Formula & Space group & Method & Result & experiment \\
\hline
LuAlO3 & I4/mcm & r2SCAN & average electron effective mass 0.70 m_0 & - \\
YbAlPO & Pmc2$_1$ & r2SCAN shifted to the HSE06 gap & computed offset of the absorption onset above the band gap 0.09 eV; direct optical absorption onset E$_{onset}$ at 10 μm⁻¹ 1.64 eV; α at 589 nm (direct transitions only) 30 per μm; photovoltaic efficiency limit of a 0.5 μm film from direct optical transitions 28.5 % & - \\
InGa4N5 & Cm & SCAN0 & computed band gap 3.1 eV & InGa4N5 (alloy, P63mc): band gap 2.66 eV (film, 45 nm, band-edge photoluminescence peak) \\
Rb2NaAlAs2 & Ibam & r2SCAN+rVV10 & zz component of the As electric-field-gradient tensor in its principal axis system -7.75 ×10²¹ V/m²; asymmetry parameter η of the As EFG tensor 0.07; absolute value of the nuclear quadrupole coupling constant of arsenic 58.3 MHz; position of the highest-frequency peak in the arsenic NQR spectrum 29.2 MHz & - \\
La$_6$As$_5$Se & C2/m & r2SCAN+rVV10 & ε″ (interband, 3 eV) 7.5; ε″ (interband, 5 eV) 7.9 & - \\
Dy$_3$Mg$_{13}$ & Pm$\bar{3}$m & PBEsol & compression modulus 42 GPa & - \\
TlIBr$_5$ & P$\bar{1}$ & r2SCAN+rVV10 & zz component of the Tl electric-field-gradient tensor in its principal axis system -49.8 ×10²¹ V/m²; asymmetry parameter η of the Tl EFG tensor 0.29 & - \\
BaAgW$_2$O$_8$ & P$\bar{1}$ & HSE06 & magnitude of the largest Ag magnetic moment within atomic spheres 0.49 Bohr magnetons & - \\